| formula | symmetry | system | theory | remark | result | expt. |
|---|---|---|---|---|---|---|
| Y2CaTe4 | No. 10 | electrons | HSE06+SOC | - | Seebeck coefficient S at T = 900 K and doping concentration 1e+18 cm⁻³ -576 μV K⁻¹; Seebeck coefficient S at T = 900 K and doping concentration 1e+19 cm⁻³ -414 μV K⁻¹; Seebeck coefficient S at T = 900 K and doping concentration 1e+20 cm⁻³ -231 μV K⁻¹; Seebeck coefficient S at T = 900 K and doping concentration 1e+21 cm⁻³ -88 μV K⁻¹ | - |
| Ga3Mn2 | No. 83 | - | PBEsol+DMFT at 600 K with a fixed double counting | - | DMFT magnetic-ion character of the band-edge states (lesser of the two edge values, 0 if there is no gap or a broad band defines it) 0.00 % | - |
| SnLa2SrO6 | No. 146 | - | r²SCAN | - | number of electrons in occupied 5p states per Sn atom 0.9; band center ε_5p − E_VBM of occupied Sn states -3.02 eV; number of electrons in occupied 2p states per O atom 5.0; band center ε_2p − E_VBM of occupied O states -1.31 eV | - |
| La3S5 | P63/mcm | - | r²SCAN | - | reflectivity (450 nm) 25 %; reflectivity (550 nm) 21 %; reflectivity (633 nm) 17 %; reflectivity (650 nm) 17 % | - |
| Sn2Pd2TaY | No. 31 | - | r²SCAN | - | NN Ta–Pd separation 2.56 Å; NN Pd–Sn separation 2.64 Å; NN Y–Pd separation 2.82 Å | - |
| Ga2ZnGeN4 | No. 121 | holes | HSE06+SOC | - | Seebeck coefficient S at T = 600 K and doping concentration 1e+18 cm⁻³ 714 μV K⁻¹; Seebeck coefficient S at T = 600 K and doping concentration 1e+19 cm⁻³ 516 μV K⁻¹; Seebeck coefficient S at T = 600 K and doping concentration 1e+20 cm⁻³ 323 μV K⁻¹; Seebeck coefficient S at T = 600 K and doping concentration 1e+21 cm⁻³ 151 μV K⁻¹ | - |
| Ti3FeRh2 | Cmmm | - | r2SCAN+SOC | - | magnetocrystalline anisotropy K 0.13 MJ/m³; E_MCA 0.071 meV per magnetic atom; spin magnetization 0.15 T | - |
| Hf4GaGeC2 | P-6m2 | - | r²SCAN | - | volumetric mass density 11.46 g/cc; mean NN distance 2.421 Å; lattice constant a 3.284 Å; lattice parameter c 13.66 Å; average distance from the Hf site to its 3 nearest neighbors 2.267 Å | - |
| VTl2LiO4 | No. 36 | - | r²SCAN | - | theoretical direct band gap with SOC 3.53 eV | - |
| FeYF6 | No. 148 | - | r2SCAN+U | - | ab-plane hole mass 18 m_e | - |
| MgGeN2 | No. 166 | - | PBEsol | - | maximum zone-centre phonon frequency ω_max of the modelled cell 670.9 cm⁻¹ | - |
| AuCs3Cl2 | No. 71 | - | r2SCAN+rVV10 | - | C44 2.4 GPa; C55 16.7 GPa; C66 2.3 GPa | - |
| Al(111) (Fm-3m)/Cs2PbCl6(111) (Fm-3m) stack | - | - | r2SCAN+rVV10 | - | closest atomic contact across the interface 2.25 Å; interface dipole potential -1.19 eV | - |
| Be2SiO4 | R-3 | - | HSE06 | - | theoretical minimum direct band gap 7.95 eV; theoretical band gap with SOC 7.89 eV | band gap = 8.5 eV (single crystal, 300 K, estimate from VUV reflection and luminescence excitation spectra) |
| Sc2CoPtC | P4/mmm | - | r²SCAN | - | 400–700 nm absorption cross section per volume of a sphere in water in the small-particle limit 19 μm²/μm³; 700–1350 nm absorption cross section per volume of a sphere in water in the small-particle limit 5.5 μm²/μm³ | - |
| (001)-oriented SnRu5Sc6 surface | No. 71 | thickness t = 20.3 Å | r²SCAN | - | γ_surf 2.24 J/m2 | - |
| Pm-3m TiRu(111) on P63mc CdS(0001)B, fit 4 | - | - | r2SCAN+rVV10 with HSE06 band edges | this method failed a lab check: a barrier's change between two metals on one substrate | Ec − EF at the interface 0.509 eV; EF − Ev at the interface 1.68 eV | - |
| GeN | P21/m | - | r²SCAN | - | volumetric mass density 5.34 g/cc; energy above the lowest-energy combination of other phases 77 meV atom⁻¹; atomization energy per atom 4.40 eV atom⁻¹; total DOS at the Fermi energy 0.05 per eV per atom | - |
| AlPbIO6 | No. 149 | temp. 600 K | r²SCAN | - | 100 × F_cubic/F_harmonic at classical thermal displacements 17; percent of heat-carrying phonon scattering due to four-phonon processes 15; coherence contribution to lattice thermal conductivity in percent 12 | - |
| Pu2GaKCl8 | No. 10 | - | r2SCAN+rVV10 | - | saturation magnetisation μ_0M_s 0.36 T | - |
| GeClBr | No. 12 | P = 2 GPa | r2SCAN+rVV10 | doubtful | direction-averaged hole mass mh (harmonic mean) 1.323 m_e | - |
| Pt4Sc3La2 | No. 14 | - | r²SCAN | - | number of electrons in occupied 5d states per La atom 2.2; mean energy of the filled lanthanum 5d states measured from the Fermi level -2.72 eV; number of electrons in occupied 4f states per La atom 0.2; mean energy of the filled lanthanum 4f states measured from the Fermi level -2.44 eV; number of electrons in occupied 3d states per Sc atom 1.7; mean energy of the filled scandium 3d states measured from the Fermi level -2.44 eV | - |
| Al8Cu4Pr | No. 139 | - | r²SCAN | - | free-carrier plasma energy without interband screening 4.46 eV; smallest principal Drude plasma energy ħω_p 4.38 eV; lowest plasmon energy 15.87 eV; Q_LSP (−ε′/ε″) at 633 nm 0.08; solar-weighted absorptance of an optically thick sample 34 %; VLT (10 nm film) 13 % | - |
| K5H4F | Immm | - | MGGAC | - | effective mass of electrons 0.67 m_e | - |
| Ba3Rh2Zn | P21/c | - | r²SCAN | - | barium 5d density of states at the Fermi energy per eV per barium atom 0.31; rhodium 4d density of states at the Fermi energy per eV per rhodium atom 0.24; zinc 3d density of states at the Fermi energy per eV per zinc atom 0.009 | - |
| SrPdO(AsO4) | C2/c | - | r²SCAN | - | net spin moment 0.00 μB per atom | - |
| PdCaP | No. 187 | - | r²SCAN | - | L* 74; CIELAB red-green coordinate a* -11; color parameter b* 9; metric chroma C*ab 14 | - |
| V2Ir3Ga | P4/mmm | - | PBEsol | - | lowest zone-centre optic mode frequency (negative when imaginary) 68.26 cm⁻¹ | - |
| MnNd2BaS5 | No. 140 | - | r2SCAN and PBEsol+U | - | wavenumber of the highest-lying longitudinal polar phonon 406 cm⁻¹ | - |
| Y3LaO6 | No. 206 | - | r²SCAN | - | wavenumber shift per unit pressure of the highest-lying mode 5.3 cm-1/GPa; mode Grüneisen parameter γ of the highest optical phonon 1.33; minimum Grüneisen coefficient of vibrational modes with wavenumbers of at least 50 cm-1 -2.3; incompressibility 143 GPa | - |
| ZnMg3O4 | No. 221 | -1% isotropic strain within the (001) plane | PBEsol | - | lowest zone-centre optic mode frequency (negative when imaginary) 175.1 cm⁻¹; κl,avg (300 K) 24.14 W/m·K; κL perpendicular to c at 300 K 24.78 W/m·K; c-axis lattice thermal conductivity at 300 K 22.86 W/m·K; directionally averaged lattice thermal conductivity at 300 K without isotope scattering 25.18 W/m·K | - |
| Zn8S6TeSe | No. 6 | - | PBEsol | - | enthalpy of formation -0.71 eV atom⁻¹ | - |